Simulation summary

formula, symmetry, experiment, theory, result
Cl3PbTl, Cmcm, -, HSE06, calculated minimum direct energy gap 3.81 eV
Rb2PbF6, P63mc, -, HSE06, calculated minimum direct energy gap 5.64 eV; calculated fundamental gap including spin–orbit effects 5.62 eV
Cu2SiS3, Imm2, Cu2SiS3 (Cc): band gap 2.56 eV (powder), HSE06, calculated minimum direct energy gap 1.18 eV
BeK4N2, R-3m, -, HSE06, calculated minimum direct energy gap 1.51 eV; crystal density 2.15 g cm⁻³; energy relative to competing phases 361 meV/atom
S3Sc2, Pnma, S3Sc2 (Fddd): band gap 2.8 eV, HSE06, calculated minimum direct energy gap 1.14 eV
CrMoO3, R-3, -, HSE06, calculated minimum direct energy gap 2.60 eV; crystal density 6.28 g cm⁻³
orthorhombic CaZrO3, Pnma, "density 4.621 g/cm³ (perovskite type, X-ray cell volume)", HSE06, calculated minimum direct energy gap 5.68 eV; crystal density 4.63 g cm⁻³
YBiTe3, R-3m, -, HSE06, calculated minimum direct energy gap 1.40 eV